Calculated properties

At the r2SCAN+rVV10 level, NbMoMn3P5 (Pmn21) (remark: the magnetic order is undecided) shows a max. atomic moment of 2.79 μ_B, a Js of 0.23 T, a Fermi-level spin polarization magnitude of 1 % and an energy advantage of parallel spin alignment over the best alternative arrangement of -1 meV per magnetic atom.
At the r2SCAN+rVV10 level, CoNb3S6 (P6322) shows a max. atomic moment of 2.06 μ_B, a Js of 0.00 T, a Fermi-level spin polarization magnitude of 0.00 % and an energy advantage of parallel spin alignment over the best alternative arrangement of -386 meV per magnetic atom. When it is measured, the ordered moment is 1.96 μB (single crystal, for Co, single-crystal neutron diffraction).